First-principles data

compound & symmetry & case & method & remark & result & experiment \\
\hline
CdB3O3(OH)5·H2O & P-1, triclinic & - & HSE06 & - & calculated direct band gap 6.45 eV; calculated fundamental gap including spin–orbit effects 6.39 eV & - \\
cesium bismuth bromide perovskite & - & - & revPBE & - & heat of formation -1.27 eV per atom & - \\
V2GeC & P63/mmc & (10-11) surface, ending in V over C & r²SCAN & - & electron work function 3.66 eV & - \\
PmPd6H & R-3, rhombohedral & - & r²SCAN & - & ρ_calc 10.93 g/cc; energy relative to the most stable decomposition products 34 meV atom⁻¹; total DOS at the Fermi energy 0.30 per eV per atom & - \\
Si2SSe3 & C2, monoclinic & - & r²SCAN & without LO-TO splitting & maximum zone-center phonon frequency (no LO-TO splitting) 503 cm⁻¹ & - \\
CaNiF4 & C2/c, monoclinic & - & r2SCAN+U & - & C11 186 GPa; C12 58.9 GPa; C13 66.0 GPa; C22 142 GPa; C23 65.9 GPa; C33 137 GPa & - \\
amorphous zirconium titanium tellurium oxide (Ti/(Zr+Ti+Te) = 0.3, Te/(Zr+Ti+Te) = 0.2) & - & - & r²SCAN & a learned potential made the glass & low-frequency dielectric constant 22.6 & - \\
VMnGe & Pnma, orthorhombic & - & r²SCAN & - & compression modulus 91 GPa & - \\
FrAuPo & Pmma & - & r2SCAN+rVV10 & - & me* 0.28 mₑ & - \\
alpha-chromium oxide hydroxide & R3m, rhombohedral & - & r2SCAN+U+rVV10 and HSE06 & - & static dielectric constant 9.0 & - \\
Nb2PdS5 & C2/m, monoclinic & - & r2SCAN + SOC & The undoped crystal's own electrons and holes change the coefficient by 10 μV/K or more up to 10²¹ per cm³ at 300 K, up to 10²¹ at 600 K and up to 10²¹ at 900 K, and the second set's often at heavier doping and lower temperature too. Those values, of which some even have their sign reversed, hang on the overlap, and on giving electrons and holes the same relaxation time. r2SCAN can close a real gap. HSE06 gives these bands no gap & undoped electrical conductivity over relaxation time along the third principal axis at 300 K 4.1 ×10¹⁸ per Ω m s; undoped electrical conductivity over relaxation time along the third principal axis at 600 K 5.1 ×10¹⁸ per Ω m s; undoped electrical conductivity over relaxation time along the third principal axis at 900 K 5.5 ×10¹⁸ per Ω m s & - \\
TaV3Ga2C2 & P3m1, trigonal & - & r²SCAN & - & mean atomic volume 12.4 Å3/atom & - \\
Cmcm TiSi2(010) on Cmc21 SrBi2Ta2O9(100) & - & - & r2SCAN+rVV10 with HSE06 band edges & this method failed a lab check: a barrier's change between two metals on one substrate & Schottky barrier height for electrons 0.47 eV; Schottky barrier height for holes 3.27 eV & - \\
SrPd2Si2 & I4/mmm & - & r²SCAN & - & width of the energy range where the principal components of Re ε differ in sign 0.00 eV; interband ε2 averaged over 800–2500 nm 26 & - \\
barium magnesium fluoride & Cmc2_1, orthorhombic & - & r²SCAN & - & electronic band gap at the r2SCAN level without SOC 8.00 eV & optical gap = 9.5 eV (absorption onset from transmission and excitation spectra) \\
CdZnTe2(001) contacted by ScNi2 & - & - & r²SCAN & - & interfacial energy per unit area (γ_int) 0.27 J/m^2 & - \\
Cs2TlWF6 & Fm-3m, cubic & - & r2SCAN+U & - & mean atomic volume 21.0 Å3/atom & - \\
CaNb(PO4)2 & C2/m, monoclinic & - & r²SCAN & - & convex hull distance ΔE_hull 48 meV atom⁻¹; cohesive energy 5.93 eV per atom; ρ_calc 3.47 g/cc & - \\
Y3CrO6 & R-3 & - & HSE06 & - & largest magnitude of the magnetisation integrated over one Cr-centred atomic sphere 2.54 μB & - \\
WC-type zirconium monotelluride & - & - & r²SCAN & - & compression modulus 100 GPa & - \\
silicon monotelluride & Cmc2_1, orthorhombic & - & r2SCAN+rVV10 & - & maximum thickness-extensional electromechanical coupling k_t² 1.2 %; maximum longitudinal piezoelectric strain coefficient 8.4 pC/N; e33,max 0.40 C m⁻²; maximum e31,f 0.29 C m⁻²; piezoelectric voltage coefficient g33 along the direction of its maximum 63.1 mV m/N; largest ratio of the squared effective piezoelectric coefficient e31,f to the absolute permittivity 0.9 GPa & - \\
CrPt4 & P-1 & - & PBEsol & - & a-axis lattice constant 3.859 Å; unit-cell edge length b 4.738 Å; c-axis length 4.742 Å; ρ_calc 19.10 g/cc; average nearest-neighbour interatomic distance 2.708 Å; smallest first-neighbour distance of platinum 2.704 Å & - \\
In7GaP8 & F-43m & - & r2SCAN + SOC & The undoped crystal's own electrons and holes change the coefficient by 10 μV/K or more up to 10¹⁸ per cm³ at 900 K, and the second set's often at heavier doping and lower temperature too. Those values hang on the gap, and on giving electrons and holes the same relaxation time. r2SCAN usually makes a gap too narrow. HSE06 gives these bands a gap of 1.42 eV & intrinsic charge-carrier density (ni, 600 K) 7.4e+14 cm^-3; intrinsic charge-carrier density (ni, 900 K) 4.1e+16 cm^-3 & - \\
V(110) on Al2O3(11−20) (corundum structure) & - & - & r2SCAN+rVV10 & this method failed a lab check: a work of adhesion's change between two substrates & work of separation 2.59 J/m^2; interfacial work of adhesion (bounded above by 2γ of the metal) 2.59 J/m^2; Young–Dupré contact angle 96.5 degrees & - \\